TiO2(B) (space group No. 12), (100) plane strained biaxially by +1.5% by PBEsol => computed minimum direct energy gap 2.895 eV; vs experimental value: unstrained TiO2 (anatase, I41/amd): smallest direct gap 3.5 eV
KNbO2 (space group No. 194) by r²SCAN => crystallographic density Dx 5.39 g/cm^3, signed distance to the hull of all other phases (positive above) 12 meV/atom, energy of cohesion 5.57 eV atom⁻¹
Ge4Se3Te, sheet by LDA (remark: doubtful) => electron affinity (EA) 3.69 eV
InBiPBr, sheet, +1% biaxial strain in its plane by PBEsol => mean distance to the closest neighbouring atom 2.814 Å, vertical distance between the top and bottom atoms 4.837 Å, shortest bond length from P to its first coordination sphere 2.740 Å, maximum first-shell bond length around phosphorus 2.887 Å
Hf5GaSn3 (space group No. 193) by PBEsol => direction-averaged CLTE (PBEsol, full QHA, T = 300 K) 9.4 10⁻⁶/K, fraction of the positive thermal expansion canceled by negative-Grüneisen modes at 300 K (PBEsol) 0.0 %
TlLuTa2O8 (space group No. 3) by r²SCAN => net magnetization 0.00 μB per atom
Sc2GeSiO7 (space group No. 8), lattice fixed to that of In2GeSiO7 by PBEsol => computed bandgap 4.21 eV
NiWO4 (space group No. 13) by r²SCAN => formation enthalpy -1.99 eV atom⁻¹; vs experimental value: formation enthalpy -1128.4 kJ/mol (298 K)
AsCl3 (space group No. 19) by r2SCAN+rVV10 => average volume per atom 27.4 Å3/atom
Li4SbS2I3 (space group No. 4) by r2SCAN+D4 => net magnetization 0.00 μB per atom
chalcopyrite ZnSnP2 by PBE => computed bandgap 0.68 eV; vs experimental value: band gap 1.45 eV (chalcopyrite, 300 K, direct, undoped)
gamma-CuBr (space group F-43m) by vdW-DF-cx => crystallographic density Dx 5.35 g/cm^3; vs experimental value: density 5.06 g/cm³ (sphalerite)
Pa (space group No. 225) by PET-OMat, quasi-harmonic to first order (on a structure that the potential relaxed and DFT didn't) => average linear thermal expansion coefficient at 300 K (machine-learning potential) 7.6 10⁻⁶/K, average coefficient of linear thermal expansion between 300 and 1000 K from a machine-learned interatomic potential 7.7 10⁻⁶/K, mean Grüneisen constant at 300 K using a machine-learned force field 1.12, axial thermal expansivity along a at T = 300 K using a machine-learned force field 7.6 10⁻⁶/K, MLIP-predicted axial thermal expansion coefficient αb at 300 K 7.6 10⁻⁶/K, coefficient of linear thermal expansion parallel to c at 300 K (machine learning force field) 7.6 10⁻⁶/K; vs experimental value: Pa (I4/mmm): linear thermal expansion coefficient 11.2 10⁻⁶/K (298 K), linear thermal expansion coefficient 9.9 10⁻⁶/K (303 to 973 K); Pa (body-centred tetragonal, I4/mmm): linear thermal expansion coefficient 9.7 10⁻⁶/K (298 K)
Cs2TlBiF6 (space group Fm-3m) by HSE06 => computed bandgap 3.76 eV
perovskite BaSnO3, at 5 GPa by PET-OMAD-S (machine-learned potential) => longitudinal sound velocity vl (polycrystalline) 6.486 km s⁻¹, transverse sound velocity vt of the polycrystalline aggregate 3.745 km s⁻¹, Debye temperature from elastic constants 518.4 K; vs experimental value: BaSnO3 (Pm-3m): Debye temperature 497 K (single crystal, calorimetric, flux-grown, undoped); BaSnO3 (Pm-3m) at ambient pressure: longitudinal speed of sound 6.373 km/s (polycrystal, 95% dense, ultrasonic pulse-echo), transverse speed of sound 3.814 km/s (polycrystal, 95% dense, ultrasonic pulse-echo)
CaCdC2O6 (space group R-3) by PET-OMAD-S (machine-learned potential) => bulk elastic modulus 90 GPa
ZnCr2TiO6 (space group No. 146) by r2SCAN+U => max. atomic moment 2.47 μB, μ_0M_s 0.70 T, energy gain of the FM state over the most stable alternative spin configuration 2 meV per magnetic atom
Na4SnSb3 (space group Pmm2) by PBE => crystallographic density Dx 4.38 g/cm^3, signed distance to the hull of all other phases (positive above) 34 meV/atom, energy of cohesion 2.25 eV atom⁻¹, total density of states (TDOS) at EF 0.21 per eV per atom
Rb2GeTe2Se (space group No. 12) by r2SCAN+rVV10 => average volume per atom 38.5 Å3/atom
GdTi3H8 (space group No. 221) by r²SCAN => max. atomic moment 6.82 μB, absolute spin polarisation at the Fermi level 48 %
NaLiB2O4 (space group No. 82) by r²SCAN => net magnetization 0.00 μB per atom
wurtzite SiC, initial structure: wurtzite by MEAM (force field) => average volume per atom 10.3 Å3/atom; vs experimental value: volume 10.34 Å³/atom (diffraction)
KNaMgH4 (space group No. 107) by HSE06 => formation enthalpy -0.24 eV atom⁻¹
RaGaReN4 (space group No. 82) by r²SCAN => crystallographic density Dx 6.77 g/cm^3, signed distance to the hull of all other phases (positive above) 48 meV/atom, energy of cohesion 5.01 eV atom⁻¹
wurtzite BP (space group P63mc) by LDA (VWN) => computed minimum direct energy gap 2.716 eV; vs experimental value: BP (F-43m): smallest direct gap 4.25 eV (film, photo- and electroreflectance)
Fe7Co4Ni3 (space group No. 123), -2% strain applied along the [001] axis by PBE => strain averaged over the two transverse directions 1.014 %
NaSnP (space group P63mc) by r²SCAN => m*_DOS,e 1.088 m_e, m*e along the lightest axis 0.263 m_e, largest principal value of the conduction-band effective mass tensor 0.495 m_e, CB to CB+1 separation ΔE at the CBM k-point 0.99 eV, m*_DOS,h 2.714 m_e, minimum eigenvalue of the hole effective-mass tensor 0.18 m_e
W3MoSe12 (space group No. 75) by PBEsol => formation enthalpy -0.08 eV atom⁻¹
HgUSe (space group No. 139) by PBE => formation enthalpy -0.57 eV atom⁻¹
Rh3Pt (space group No. 187) by PET-OMAD-S (machine-learned potential) => frequency of the lowest Γ-point optical mode (negative values denote imaginary frequencies) 69.07 cm⁻¹
MnNb2TeS3 (space group No. 7) by r2SCAN+rVV10 => net magnetization 0.00 μB per atom
Mg2NiO3 (space group No. 151) by r2SCAN+U => net magnetization 0.00 μB per atom